We ran PBEsol on TiWN in P4/nmm, No. 129 and found that its cell volume per atom is 11.7 Å³/atom.
We ran HSE06 on NaTaWO6 in Imma, No. 74 and found that its theoretical Eg^dir is 4.44 eV.
When Y2PdZn in Fm-3m, No. 225 is calculated with PBEsol, the formation energy per atom is -0.60 eV per atom.
We ran r2SCAN on 211 MAX phase Cr2AlC and found that its formation energy per atom is -0.13 eV per atom.
When SnBrCl in Pnma, No. 62 is calculated with rev-vdW-DF2, the cell volume per atom is 28.3 Å³/atom.
When TlNO3 in Pnma is calculated with r2SCAN+rVV10, the cell volume per atom is 15.8 Å³/atom.
When BaCa2Bi2 in P-3m1 is calculated with r2SCAN+rVV10, the calculated density is 5.26 g/cm3, the signed distance to the hull of all other phases (positive above) is -28 meV per atom and the energy of cohesion is 3.48 eV per atom.
Experiment gives Li2AgPb (F-43m) a = 6.678 Å (diffraction). When Li2AgPb in F-43m is calculated with PBEsol, the calculated density is 7.545 g/cm3, the average nearest-neighbor distance ⟨dNN⟩ is 2.865 Å, the cell length a is 6.616 Å and the ⟨d⟩ from the Pb site to its 8 NNs is 2.865 Å.